DFT-HSE06 gives C₁₄H₁₇F₂NO₄ (P-1, No. 2) a calculated minimum direct energy gap of 5.27 eV and a calculated electronic band gap E_g with SOC included of 5.25 eV. DFT-HSE06 predicts that CdZnO₂ (Pna2₁, No. 33) has a calculated minimum direct energy gap of 1.60 eV and a calculated electronic band gap E_g with SOC included of 1.58 eV. HSEsol gives CsErZnSe₃ (Cmcm, No. 63) (remark: 4f levels left out) a calculated minimum direct energy gap of 3.06 eV and a calculated electronic band gap E_g with SOC included of 2.85 eV. In the lab, it shows an optical gap of 2.56 eV (for the face normal to the 10.9 Å axis, at an unstated temperature, by optical absorption, on a single crystal). GW (G₀W₀@r2SCAN) predicts that SrSiF₆ (R-3m, No. 166) has a calculated minimum direct energy gap of 12.84 eV, a quasiparticle renormalization factor Z at the VBM of 0.83, a CBM quasiparticle weight Z of 0.90, a calculated electronic band gap E_g with SOC included of 12.84 eV and a calculated minimum direct band gap with spin-orbit coupling of 12.84 eV. DFT-HSE06 predicts that Mg4Te3S (P3m1) has a calculated minimum direct energy gap of 2.74 eV and a calculated electronic band gap E_g with SOC included of 2.45 eV. r2SCAN+rVV10 gives KC₆HO₄Cl₂·2H₂O (P2₁/c, No. 14) a calculated minimum direct energy gap of 1.55 eV. r2SCAN+rVV10 gives C₇H₈Br₃N (P2₁/c, No. 14) a calculated minimum direct energy gap of 2.64 eV. DFT-HSE06 predicts that NbVF6 (P-1) has a calculated minimum direct energy gap of 1.80 eV. DFT-HSE06 predicts that Sr₂HoOsO₆ (I4/m, No. 87) (remark: 4f levels left out) has a calculated minimum direct energy gap of 2.47 eV. DFT-HSE06 gives Na₃LiH₄ (Cmmm, No. 65) a calculated minimum direct energy gap of 4.97 eV and a calculated electronic band gap E_g with SOC included of 4.72 eV. DFT-HSE06 gives K2UWO6 (I4/mmm) a calculated minimum direct energy gap of 1.31 eV. DFT-HSE06 predicts that RbNaLi₆Si₈O₂₀ (P1, No. 1) has a calculated minimum direct energy gap of 5.87 eV.